Task: estimate the hybrid DFT (HSE06) result for TiK₂S₃ (space group Cmcm).
Answer: computed minimum direct band gap 2.16 eV, calculated density 2.29 g/cm3 and energy above the lowest-energy combination of other phases -33 meV atom⁻¹

Task: estimate the DFT (r2SCAN) result for Pb₃CaF₈ (space group I4/mmm).
Answer: computed minimum direct band gap 5.25 eV

Q: What does DFT (r2SCAN) give for K2NiF4-type MgRb₂F₄?
A: The computed minimum direct band gap is 7.46 eV.

Task: estimate the hybrid DFT (HSE06) result for BeThO3 (space group P21/m).
Answer: computed minimum direct band gap 5.81 eV

Task: estimate the DFT (r2SCAN) result for Cu₆NaRbS₄ (space group P-3m1).
Answer: computed minimum direct band gap 1.32 eV

Task: estimate the hybrid DFT (HSE06) result for LiCa4B3N6 (space group Im-3m).
Answer: computed minimum direct band gap 4.19 eV

Q: What does DFT (r2SCAN) give for Ca4MgSi2N6 (space group C2/m)?
A: The computed minimum direct band gap is 3.26 eV.

Q: What does hybrid DFT (HSE06) give for calcium magnesium silicide (CaMgSi) (space group P4/nmm)?
A: The computed minimum direct band gap is 0.47 eV.
In experiments on CaMgSi (Pnma), the band gap is 0.26 eV (photoemission).

Q: What does hybrid DFT (HSE06) give for Si₉Sb (space group R3m)?
A: The computed minimum direct band gap is 1.82 eV.

Q: What does r2SCAN+rVV10 give for SrBaI₄ (space group P2/m)?
A: The computed minimum direct band gap is 3.86 eV.

Q: What does hybrid DFT (HSE06) give for Ge₂H₃ICl₂ (space group P1)?
A: The computed minimum direct band gap is 4.15 eV.

Q: What does r2SCAN+U give for Ni2Mn3O6 (space group C2)?
A: The computed minimum direct band gap is 1.32 eV.

Q: What does hybrid DFT (HSE06) give for anhydrous lithium hydroxide (LiOH) (space group P4/nmm)?
A: The computed minimum direct band gap is 5.94 eV.

Task: estimate the hybrid DFT (HSE06) result for PIN (Pb₂InNbO₆) (space group Cm).
Answer: computed minimum direct band gap 3.71 eV, calculated density 8.30 g/cm3 and energy above the lowest-energy combination of other phases 28 meV atom⁻¹

Q: What does HSE06+D3 give for NaRbTe (space group Pnma)?
A: The computed minimum direct band gap is 3.09 eV, the calculated density is 3.95 g/cm3 and the energy above the lowest-energy combination of other phases is -52 meV atom⁻¹.

Task: estimate the hybrid DFT (HSE06) result for WSe₃Br₆ (space group P-1).
Answer: computed minimum direct band gap 0.48 eV